Simulation summary

r2SCAN meta-GGA predicts that Sc3MgNi in #11 has a magnetic moment per atom of 0.00 μB per atom.
r2SCAN meta-GGA gives MgGaAlS4 in #82 a largest component of the Pockels tensor of 1.94 pm/V, a maximum n³r of 18.7 pm/V and a largest electro-optic n³r normalised to the permittivity along the field of 2.59 pm/V.
r2SCAN meta-GGA predicts that Hf3GaN in #63 has a shear modulus of 105 GPa, a modulus of elasticity in tension of 261 GPa, a transverse contraction ratio of 0.24, a density ρ of 12.6 g cm⁻³, a bulk modulus B of 169 GPa and an A^U of 0.39.
r2SCAN meta-GGA predicts that La3Zn3Ga2 in #63 has a shear modulus of 31 GPa and a modulus of elasticity in tension of 78 GPa.
r2SCAN meta-GGA predicts that TiSiO4 (titanium orthosilicate) in #30 has an E_f of -3.03 eV atom⁻¹.
r2SCAN+D3(BJ) gives InAl3Te4 in P63mc a wavenumber of the lowest-lying optical phonon at the Brillouin zone centre (negative if imaginary) of 10.98 1/cm.
r2SCAN meta-GGA gives Ag2MgGeS4 in Pmn21 (at 300 K) a median speed of heat-carrying phonons along the highest-κ direction of 1.8 km s⁻¹ and a median relaxation time of heat-carrying phonons along the highest-κ direction of 7.2 ps.
r2SCAN meta-GGA gives YHf3N4 in #166 a shear modulus of 162 GPa and a modulus of elasticity in tension of 401 GPa.
r2SCAN with HSE06 band edges gives interstitial O in Sr4RhTaO8 in Cmmm (in the growth that favours it most) (remark: further charges may be stable) an E_form at the VBM (q = 0) of 1.56 eV, an E_form at the VBM (q = -1) of 3.24 eV and an E_form at the VBM (q = -2) of 4.73 eV.
As measured, unstrained TiIr (P4/mmm) has a volume of 14.74 Å³/atom (diffraction). SevenNet-0 (machine-learned potential) predicts that TiIr in #123 (uniaxial strain ε = +0.8% along [110]) has a V/N of 15.2 Å³/atom.
r2SCAN+rVV10 gives Sr4SbAs in #123 a bare conduction-electron plasma energy Ep of 3.00 eV, an energy of the lowest plasmon mode of 1.08 eV, a spectral width of the transmission window above the plasmon of 0.16 eV, an opaque-surface solar absorptance α_sol of 71 %, a light transmittance τv of a 10 nm layer of 72 % and a width of the hyperbolic region of 0.00 eV.
Measurements on LuCrO3 (Pnma) find a static permittivity of 20 (polycrystal, impedance spectroscopy). r2SCAN+U and HSE06 predicts that perovskite lutetium chromite has a static dielectric constant of 15.6.
r2SCAN meta-GGA predicts that chalcopyrite zinc germanium nitride has a wavenumber of the most intense infrared band of 584 1/cm, an integrated molar absorption coefficient of the strongest IR band of 1309 km/mol, a total infrared intensity of 3477 km/mol and a frequency of the highest polar LO mode of 819 1/cm.
r2SCAN+rVV10 gives C22H28N2O4 in #2 an elastic modulus c45 of -0.1 GPa, an elastic modulus c46 of 2.3 GPa and an elastic modulus c56 of -3.7 GPa.
r2SCAN+rVV10 gives Ba2CeUS6 in #14 an occupation n_5p per Ba atom of 6.0, a Ba 5p-band center vs. VBM (occupied states) of -13.49 eV, an occupation n_5d per Ce atom of 1.9, an occupation n_4f per Ce atom of 1.2, a Ce 4f-band center vs. VBM (occupied states) of -0.42 eV and an occupation n_6d per U atom of 2.7.
GW (G0W0@r2SCAN) gives AgIn2AsS2 in #119 a computed Eg (direct) of 0.599 eV.
HSE06 hybrid DFT gives YCo2P2 in #139 ((100) biaxial strain, ε = -2.4%) a V/N of 13.2 Å³/atom.
Experimentally, ZnTe (F-43m) has a volume of 28.22 Å³/atom (diffraction). r2SCAN meta-GGA gives ZnTe (zinc telluride) in #136 a V/N of 30.1 Å³/atom.
r2SCAN meta-GGA gives ZrCoNiIn in F-43m a bulk modulus B of 146 GPa.
r2SCAN meta-GGA gives LaPd3Au9 in #12 a density of states at the Fermi level of 0.30 per eV per atom.
r2SCAN meta-GGA gives HfZrTiNi2Pd2As4 in Pm a shortest Ni–As distance of 2.37 angstrom, a shortest Ti–As distance of 2.49 angstrom, a shortest Pd–As distance of 2.50 angstrom, a shortest Hf–As distance of 2.72 angstrom and a shortest Zr–As distance of 2.74 angstrom.
r2SCAN+U gives BaV(AsO4)2 in #12 (remark: has imaginary modes; without LO-TO splitting) a highest optical phonon frequency at Γ of 918 1/cm.
HSE12s gives CdLa3O in #221 (+2% axial strain along [110] at fixed cross-section) a wavenumber of the lowest-lying optical phonon at the Brillouin zone centre (negative if imaginary) of 73.46 1/cm.
r2SCAN with HSE06 band edges predicts that AuCu3 on diamond(110) (remark: this method failed its lab check) has an n-SBH of 4.07 eV and a p-SBH of 1.23 eV.